{"compound": "Na8Bi2Te", "space_group": "Immm", "method": "r²SCAN+rVV10", "volume [Å³ per atom]": 28.5}
{"compound": "Sn2Pb2CGe3", "space_group": "Pmm2", "method": "r²SCAN", "volume [Å³ per atom]": 26.7}
{"compound": "Y2AuAg", "space_group": "Amm2", "method": "HSE06", "volume [Å³ per atom]": 24.4}
{"compound": "SnGeSeTe", "space_group": "R3m", "system": "+1% biaxial strain in the (10-10) plane", "method": "HSE06", "volume [Å³ per atom]": 28.1}
{"compound": "SrCaMnTe3", "space_group": "Cmcm", "method": "r²SCAN+rVV10", "volume [Å³ per atom]": 31.8}
{"compound": "CaYIr2Ga", "space_group": "Imm2", "method": "r²SCAN", "volume [Å³ per atom]": 20.2}
{"compound": "NbPt2Ni", "space_group": "I4/mmm", "method": "rev-vdW-DF2", "volume [Å³ per atom]": 14.7}
{"compound": "ThSb3N", "space_group": "P2_1/m", "method": "r²SCAN+rVV10", "volume [Å³ per atom]": 26.8}
{"compound": "GeSe2", "space_group": "Pa-3", "method": "r²SCAN", "volume [Å³ per atom]": 21.8}
{"compound": "BaLa2Fe", "space_group": "R3m", "method": "HSE06", "volume [Å³ per atom]": 36.9}
{"compound": "HfZrAl", "space_group": "Amm2", "system": "(1+1) SL", "method": "PET-MAD-S 1.6 (machine-learned potential)", "volume [Å³ per atom]": 20.2}
{"compound": "Ru2MnSn", "space_group": "P4/mmm", "method": "r²SCAN", "volume [Å³ per atom]": 15.0}
{"compound": "Rh2CuSb", "space_group": "I4/mmm", "method": "r²SCAN", "volume [Å³ per atom]": 14.6}
{"compound": "TiAl2", "space_group": "I4_1/amd", "system": "(001) biaxial strain, ε = -1.5%", "experimental value": "unstrained TiAl2 (Cmmm): volume 16.09 Å³/atom (diffraction)", "method": "PBEsol", "volume [Å³ per atom]": 15.2}
{"compound": "SnSiSe4", "space_group": "P-1", "method": "rVV10", "remark": "doubtful: it relaxed to a cell whose proportions differ from the given one's by over 8%", "volume [Å³ per atom]": 24.8}
{"compound": "SrMgN", "space_group": "Cmcm", "method": "r²SCAN+rVV10", "volume [Å³ per atom]": 22.3}
{"compound": "Cu3Ga7Al4(NH3)4Se18", "space_group": "C2", "method": "rev-vdW-DF2", "volume [Å³ per atom]": 18.3}
{"compound": "RbBr2", "space_group": "C2/m", "method": "r²SCAN+SOC", "volume [Å³ per atom]": 41.3}
{"compound": "MgSc2Hf", "space_group": "P4/mmm", "method": "MS1", "volume [Å³ per atom]": 23.5}
{"compound": "Rb3K3CrCl8", "space_group": "C2/m", "method": "r²SCAN+U+rVV10", "volume [Å³ per atom]": 33.0}
{"compound": "hcp lithium", "experimental value": "volume 21.34 Å³/atom (78 K, diffraction)", "method": "HSE06", "volume [Å³ per atom]": 20.7}
{"compound": "Ca4N2ClI", "space_group": "R-3m", "method": "r²SCAN+D4", "volume [Å³ per atom]": 20.6}
{"compound": "Cu2MgSiTe4", "space_group": "I-4", "method": "PET-MAD-S 1.6 (machine-learned potential)", "volume [Å³ per atom]": 27.8}
{"compound": "Mg4Si3GeN8", "space_group": "P1", "system": "+1.2% uniaxial strain parallel to [010]", "method": "r²SCAN", "volume [Å³ per atom]": 10.9}
{"compound": "CoSi2P3", "space_group": "Imm2", "method": "PBEsol", "volume [Å³ per atom]": 16.8}
{"compound": "UHg2", "space_group": "P6/mmm", "experimental value": "volume 23.00 Å³/atom (diffraction)", "method": "MACE-MPA-0 (machine-learned potential)", "volume [Å³ per atom]": 23.1}
{"compound": "FeNi2", "space_group": "I41/amd", "method": "r²SCAN", "volume [Å³ per atom]": 11.0}
{"compound": "CGeSi6", "space_group": "Cm", "method": "MACE-MPA-0 (machine-learned potential)", "volume [Å³ per atom]": 17.9}
{"compound": "CsRbAg2Se2", "space_group": "P4mm", "method": "r²SCAN", "volume [Å³ per atom]": 29.8}
{"compound": "La2Pd4GaAl", "space_group": "P-3m1", "method": "r²SCAN", "volume [Å³ per atom]": 20.7}
{"compound": "SrLa2Se4", "space_group": "I-42d", "method": "r²SCAN+rVV10", "volume [Å³ per atom]": 27.1}
{"compound": "Ta2RuNiSn2", "space_group": "I-42d", "method": "PBEsol", "volume [Å³ per atom]": 18.4}